Computed values

Task: estimate the r2SCAN+DMFT at 600 K with a fixed double counting result for cubic VCrRu2 intermetallic (space group Fm-3m) (double counting: fixed, bands: r2scan, kelvin: 600).
Answer: magnetic ions' share of the states at the poorer edge of the gap by DMFT, taken as 0 if there is no gap or a wide band sets it 0.00 %

Q: What does DFT-LDA give for the (11-20) surface of YIr2O6 (space group P-31m) (10.4 Å film) (remark: not the ground state; doubtful: the cells may differ in a second way, such as a distortion that only some of them made, so their differences needn't come from the stated change)?
A: The net magnetic moment is 0.00 μB/atom.

Task: estimate the r2SCAN+rVV10 result for the K(110) (Im-3m)/YB12(110) (Fm-3m) interface, lattice match 3.
Answer: work of separation 1.43 J/m², shortest distance across 2.91 Å and contact potential -2.87 eV

Q: What does r²SCAN give for the (210) face of orthorhombic tantalum nickel germanide (TaNiGe) (space group Pnma) (NM calculation)?
A: The surface energy is 1.97 J/m2.

Task: estimate the r2SCAN+U result for orthorhombic barium neodymium nickel oxide (BaNd2NiO5) (space group Immm).
Answer: bulk modulus 132 GPa

Task: estimate the HSE result for trigonal Li2MgCrRe2B6P12 (space group P31m).
Answer: volume 13.2 Å³/atom

Task: estimate the HSE result for rutile MgF2 (space group P42/mnm).
Answer: theoretical least direct gap 9.36 eV
As measured, MgF2 (P42/mnm) has a band gap of 12.4 eV (reflectance).

Task: estimate the r²SCAN result for KNaSnF6 (space group Pna21).
Answer: highest polar longitudinal frequency 603 cm-1